tetragonal MnLaO4 (I41/amd)
functional: r²SCAN+U
Cv(50 K): 22.2 J/(mol K)
Cv(100 K): 56.4 J/(mol K)
Cv(200 K): 95.4 J/(mol K)
Cv(298 K): 114.6 J/(mol K)
Cv(600 K): 138.0 J/(mol K)
Cv(1000 K): 145.2 J/(mol K)

monoclinic SnSiS3 (P21/c)
functional: r²SCAN+rVV10
Cv(50 K): 33.0 J/(mol K)
Cv(100 K): 63.0 J/(mol K)
Cv(200 K): 94.5 J/(mol K)
Cv(298 K): 108.0 J/(mol K)
Cv(600 K): 120.0 J/(mol K)
Cv(1000 K): 123.0 J/(mol K)

Sr4Bi2O (I4mm)
functional: r²SCAN+rVV10
Cv(50 K): 88.2 J/(mol K)
Cv(100 K): 135.1 J/(mol K)
Cv(200 K): 161.0 J/(mol K)
Cv(298 K): 168.0 J/(mol K)
Cv(600 K): 172.9 J/(mol K)
Cv(1000 K): 174.3 J/(mol K)

cubic Mg4P6N12Se (I-43m)
functional: DFT-r2SCAN
Cv(50 K): 28 J/(mol K)
Cv(100 K): 101 J/(mol K)
Cv(200 K): 239 J/(mol K)
Cv(298 K): 336 J/(mol K)
Cv(600 K): 481 J/(mol K)
Cv(1000 K): 536 J/(mol K)

KTlCl4 (I41/a)
functional: r²SCAN+rVV10
Cv(50 K): 70.8 J/(mol K)
Cv(100 K): 109.8 J/(mol K)
Cv(200 K): 135.6 J/(mol K)
Cv(298 K): 142.8 J/(mol K)
Cv(600 K): 148.2 J/(mol K)
Cv(1000 K): 148.8 J/(mol K)

Ca3Co(SeO3)4 (I41/a)
functional: r²SCAN+U
Cv(50 K): 98 J/(mol K)
Cv(100 K): 202 J/(mol K)
Cv(200 K): 320 J/(mol K)
Cv(298 K): 384 J/(mol K)
Cv(600 K): 460 J/(mol K)
Cv(1000 K): 484 J/(mol K)

spinel Cr2ZnO4
functional: r²SCAN+U
Cv(50 K): 9.8 J/(mol K)
Cv(100 K): 37.8 J/(mol K)
Cv(200 K): 93.1 J/(mol K)
Cv(298 K): 126.0 J/(mol K)
Cv(600 K): 159.6 J/(mol K)
Cv(1000 K): 168.7 J/(mol K)
measured: heat capacity = 128.6 J/(mol K) (powder, 298.15 K, DSC)

pseudowollastonite-type BaGeO3 (C2/c)
functional: DFT-r2SCAN
Cv(50 K): 25.0 J/(mol K)
Cv(100 K): 53.0 J/(mol K)
Cv(200 K): 82.5 J/(mol K)
Cv(298 K): 97.5 J/(mol K)
Cv(600 K): 115.5 J/(mol K)
Cv(1000 K): 121.0 J/(mol K)

monoclinic CdPbSrO2Br2 (Cm)
functional: DFT-r2SCAN
Cv(50 K): 74.9 J/(mol K)
Cv(100 K): 114.8 J/(mol K)
Cv(200 K): 147.0 J/(mol K)
Cv(298 K): 159.6 J/(mol K)
Cv(600 K): 170.1 J/(mol K)
Cv(1000 K): 172.9 J/(mol K)

monoclinic VMgY2O6 (P21/c)
functional: r²SCAN+U
Cv(50 K): 20 J/(mol K)
Cv(100 K): 67 J/(mol K)
Cv(200 K): 148 J/(mol K)
Cv(298 K): 191 J/(mol K)
Cv(600 K): 232 J/(mol K)
Cv(1000 K): 243 J/(mol K)

monoclinic GeSiS3 (P21/c)
functional: r²SCAN+rVV10
Cv(50 K): 29.0 J/(mol K)
Cv(100 K): 59.5 J/(mol K)
Cv(200 K): 92.5 J/(mol K)
Cv(298 K): 107.0 J/(mol K)
Cv(600 K): 119.5 J/(mol K)
Cv(1000 K): 123.0 J/(mol K)

SrBiO3 (R3)
functional: DFT-r2SCAN
Cv(50 K): 26.5 J/(mol K)
Cv(100 K): 56.5 J/(mol K)
Cv(200 K): 91.5 J/(mol K)
Cv(298 K): 106.5 J/(mol K)
Cv(600 K): 119.5 J/(mol K)
Cv(1000 K): 123.0 J/(mol K)

pyrochlore Ta2Cd2O7
functional: DFT-r2SCAN
Cv(50 K): 57 J/(mol K)
Cv(100 K): 113 J/(mol K)
Cv(200 K): 184 J/(mol K)
Cv(298 K): 219 J/(mol K)
Cv(600 K): 256 J/(mol K)
Cv(1000 K): 267 J/(mol K)

AlCr5S8 (F-43m)
functional: DFT-r2SCAN
Cv(50 K): 41 J/(mol K)
Cv(100 K): 140 J/(mol K)
Cv(200 K): 263 J/(mol K)
Cv(298 K): 305 J/(mol K)
Cv(600 K): 337 J/(mol K)
Cv(1000 K): 344 J/(mol K)

triclinic SrSi7P10 (P1)
functional: DFT-r2SCAN
Cv(50 K): 67 J/(mol K)
Cv(100 K): 164 J/(mol K)
Cv(200 K): 302 J/(mol K)
Cv(298 K): 367 J/(mol K)
Cv(600 K): 425 J/(mol K)
Cv(1000 K): 441 J/(mol K)

corderoite (Hg3S2Cl2)
functional: r²SCAN+rVV10
Cv(50 K): 81.9 J/(mol K)
Cv(100 K): 122.5 J/(mol K)
Cv(200 K): 155.4 J/(mol K)
Cv(298 K): 165.2 J/(mol K)
Cv(600 K): 172.2 J/(mol K)
Cv(1000 K): 173.6 J/(mol K)